Computed values

formula	space group	case	method	remark	result	observed
W8Ru	I4/mmm	-	r2SCAN	-	worst-axis ρ0λ 9.82 ×10⁻¹⁶ Ω m²	-
CoSb₃ skutterudite	-	-	r2SCAN	-	mean polar LO phonon energy 29 meV	-
La3Au4Zn4	Immm	-	r2SCAN	-	Zn 3d PDOS per atom integrated over occupied states 10; band center ε_3d − EF of occupied Zn states -7.49 eV	-
SbBO₃	P2₁/c, No. 14	-	r²SCAN+rVV10	-	square root of the per-axis mean-square displacement (MSD) of Sb at 0 K 0.037 Å; square root of the per-axis mean-square displacement (MSD) of B at 0 K 0.056 Å; square root of the per-axis mean-square displacement (MSD) of O at 0 K 0.064 Å	-
Ni4Si	I4/m	-	r²SCAN with the coupling to phonons	-	r2SCAN electronic specific heat coefficient γ, including any spin-orbit correction 11.45 mJ/(mol K²)	-
Sc₂AsSe	P4/mmm, No. 123	-	r2SCAN	-	heat of formation -1.8 eV per atom	-
hexagonal Laves phase MoBe₂	-	-	r2SCAN	-	C11 426 GPa; C12 90.9 GPa; C13 101 GPa; C33 415 GPa; C44 161 GPa	-
IrIn₆	P4/mmm, No. 123	pressurized to 1 GPa	PBEsol	-	softest optical mode frequency at q = 0 (negative if unstable) 35.64 1/cm	-
NaIO₂F₂	Cmcm, No. 63	-	r2SCAN	-	heat of formation -1.5 eV per atom	formation enthalpy = -848.7 kJ/mol, or -1.466 eV/atom (298 K, solution calorimetry)
ordered CdS₀.₆Te₀.₄	R3m, No. 160	-	PBEsol	without LO-TO splitting	maximum zone-center phonon frequency (no LO-TO splitting) 285 1/cm	-
La₂ZrIrP₂O₂	P4̄m2, No. 115	-	r2SCAN	-	shortest La–O bond length 2.38 Å; shortest Ir–P bond length 2.54 Å; shortest Zr–P bond length 2.54 Å	-
ordered ZnTe₀.₁₂₅Se₀.₈₇₅	F4̄3m, No. 216	Te self-interstitial (Teᵢ)	r²SCAN with HSE06 band edges	-	double donor level (1+/2+) above Ev 0.22 eV; double donor level (1+/2+) below Ec 1.91 eV	-
HfTcSb	F4̄3m, No. 216	-	r2SCAN	-	heat of formation -0.2 eV per atom	-
Mg2Zn2As3	C2/m	-	r²SCAN shifted to the HSE06 gap	-	theoretical E_onset − Eg 0.30 eV; threshold energy for direct absorption of 10 per micrometer 1.98 eV; α_dir(589 nm) 12 per μm; ideal PCE at 0.5 μm absorber thickness (direct transitions only) 13.1 %	-
zinc-blende GaN	F-43m	-	rVV10	-	heat of formation -0.5 eV per atom	GaN (P63mc): formation enthalpy = -100 kJ/mol
NbPt₂	I4/mmm, No. 139	-	GAM	-	softest optical mode frequency at q = 0 (negative if unstable) 130.1 1/cm	-
Lu₂O₃	R3̄c, No. 167	-	r2SCAN	-	theoretical electronic band gap 4.6 eV	Lu2O3 (Ia-3): band gap = 5.5 eV (optical edge)
Ca₂Pd₄Ge₃Si	P4̄m2, No. 115	-	r2SCAN	-	real dielectric function ε1(633 nm) -12; Im(ε) at 633 nm 11	-
CuCrS2	R3m	-	r2SCAN	-	zz component of the Cu electric-field-gradient tensor in its principal axis system -4.41 ×10²¹ V/m²; Cu quadrupolar asymmetry parameter ηQ 0.00; size of the Cu NMR quadrupolar coupling CQ 23.5 MHz; highest NQR transition frequency for Cu 11.7 MHz; zz component of the Cr electric-field-gradient tensor in its principal axis system 0.058 ×10²¹ V/m²; Cr quadrupolar asymmetry parameter ηQ 0.00	-
Hf₄AuC₂Bi	P6̄m2, No. 187	-	r2SCAN	-	DOS(EF) 0.56 per eV per atom	-
tetragonal Sr₃Ru₂O₇	-	-	r2SCAN	has imaginary modes; may be too low, without LO-TO splitting	max. phonon frequency 704 1/cm	-
CsGaS3	P21/c	-	r²SCAN+rVV10 shifted to the HSE06 gap	-	threshold energy for direct absorption of 1 per micrometer 3.85 eV; theoretical E_onset − Eg 0.19 eV; threshold energy for direct absorption of 10 per micrometer 4.56 eV; α_dir(589 nm) 0.00 per μm; ideal PCE at 0.5 μm absorber thickness (direct transitions only) 0.2 %	-
La8Co2Rh3	C2/m	-	r2SCAN	-	La 5d PDOS per atom integrated over occupied states 2.1; band center ε_5d − EF of occupied La states -1.86 eV; La 4f PDOS per atom integrated over occupied states 0.2; band center ε_4f − EF of occupied La states -1.83 eV; Co 3d PDOS per atom integrated over occupied states 8.0; band center ε_3d − EF of occupied Co states -1.53 eV	-
Rh4Zn3Sb	I4/mmm	-	optB88-vdW	-	average DOS within approximately ±0.4 eV of the Fermi level 0.283 states/eV per atom	-
amorphous (Al₂O₃)₀.₆₇₆(La₂O₃)₀.₂₂₉(SiO₂)₀.₀₉₅	-	-	a learned potential	-	mass density 3.898 g/cc; number density n 75.705 atoms/nm³; mean cationic coordination number 4.948	-
Y₂RhIrGa₂	Pmc2₁, No. 26	-	r2SCAN	-	shortest Rh–Ga bond length 2.55 Å; shortest Ir–Ga bond length 2.56 Å; shortest Y–Ir bond length 2.95 Å; shortest Y–Rh bond length 2.95 Å	-
Pd₅AuIn₃	P6₃/mcm, No. 193	-	vdW-DF-C09	-	average DOS within approximately ±0.4 eV of the Fermi level 0.353 states/eV per atom	-
La₃IrPt	C2/m, No. 12	-	r2SCAN	-	λ at the reflectance dip 510 nm; reflectivity at the dip 36 %	-
Pb₂NbIrO₆	Fm3̄m, No. 225	in the Ba₂NbIrO₆ lattice	SevenNet-l3i5 (machine-learned potential)	-	bulk modulus K 171 GPa	-
Y2Se3	Fddd	(001) surface, 18.1 Å film	PBEsol	-	conduction band minimum below the vacuum level 3.8 eV	-
ordered MgSe₀.₅Te₀.₅	R3̄m, No. 166	-	WC	-	softest optical mode frequency at q = 0 (negative if unstable) 75.86 1/cm	-
Rh₇Bi	Fm3̄m, No. 225	-	r2SCAN	-	zz component of the Bi electric-field-gradient tensor in its principal axis system 0.00 ×10²¹ V/m²	-